| Formula | Symmetry | Case | Functional | Remark | Result | observed |
|---|---|---|---|---|---|---|
| hexagonal Fe2P | - | - | PBE+D3 | - | formation energy per atom -0.56 eV atom⁻¹ | formation enthalpy -161 kJ/mol (298 K) |
| LaBi3Te6 | P21/m | Te-on-Bi antisite defect (TeBi), site 2e, (x, y, z) = (0.96, 0.25, 0.7), μ limit with the lowest defect E_form | r²SCAN+rVV10 with HSE06 band edges | - | ΔEf(q = +1) with the Fermi energy at the VBM 1.08 eV; ΔEf(q = 0) with the Fermi energy at the VBM 1.67 eV; ΔEf(q = -1) with the Fermi energy at the VBM 2.28 eV | - |
| Ti5TaC6 | C2/m | - | DFT (r2SCAN) | - | Ti phonon band center 299 1/cm; Ta phonon band center 165 1/cm; C phonon band center 598 1/cm | - |
| Rb5EuMo4O16 | P2/m | - | DFT (r2SCAN) | - | hole effective mass at 9° from [101] 3.6 m₀; hole effective mass at 3° from [10−1] 11 m₀ | - |
| ordered Ba0.5Sr0.5WO4 | I-4 | - | DFT (PBEsol) | - | average volume per atom 15.4 Å3/atom | - |
| BaN2 (001) surface | C2/c | outermost layer a half layer of N, subsurface a half layer of N and Ba | DFT (r2SCAN) | - | E_surf 0.83 J m⁻² | - |
| Cu8Ga | I4/mmm | - | hybrid DFT (HSE06) | - | formation energy per atom -0.06 eV atom⁻¹ | - |
| monoclinic Ga2S3 | - | - | HSE06+D3 | - | average volume per atom 20.8 Å3/atom | volume 21.34 Å³/atom (294 K, diffraction) |
| Zr63Cu | Im-3m | - | DFT (r2SCAN) | the magnetic order is undecided | magnetization M 0.02 Bohr magnetons per atom | - |
| RbHoS2 | R-3m | electron transport | r²SCAN+SOC | - | maximum PF/τ at 300 K 12 ×10¹⁰ W/(m K² s); maximum PF/τ at 600 K 33 ×10¹⁰ W/(m K² s); maximum PF/τ at 900 K 60 ×10¹⁰ W/(m K² s) | - |
| NbIr3 | Pm-3m | - | DFT (r2SCAN) | - | real permittivity ε′ at 633 nm 23; imaginary permittivity ε″ at 633 nm 44 | - |
| TlBa2BiO6 | C2/m | - | DFT (r2SCAN) | - | computed min. direct gap 0.28 eV; bandgap calculated with spin–orbit coupling (SOC) 0.26 eV | - |
| Heusler NbCo2Al | Fm-3m | +4.5% shear strain between [001] and [110] | DFT (PBEsol) | - | frequency of the lowest Γ-point optical mode (negative values denote imaginary frequencies) 198.7 1/cm | - |
| SrCuScTe3 | Cmcm | - | DFT (r2SCAN) | - | K0 43 GPa | - |
| Ba2CdAs2 | Cmc21 | electron transport | r²SCAN+SOC | The undoped crystal's own electrons and holes change the coefficient by 10 μV/K or more up to 10¹⁸ per cm³ at 900 K, and the second set's often at heavier doping and lower temperature too. Those values hang on the gap, and on giving electrons and holes the same relaxation time. r2SCAN usually makes a gap too narrow. HSE06 gives these bands a gap of 1.03 eV | maximum PF/τ at 300 K 1.8 ×10¹⁰ W/(m K² s); maximum PF/τ at 600 K 6.3 ×10¹⁰ W/(m K² s); maximum PF/τ at 900 K 13 ×10¹⁰ W/(m K² s) | - |
| LaSnSe (100) surface | P4/nmm | 4.2 Å thick | DFT (r2SCAN) | - | average nearest-neighbor distance 2.848 Å; height difference between the highest and lowest nuclei in the film 3.380 Å; shortest interatomic contact 2.765 Å | - |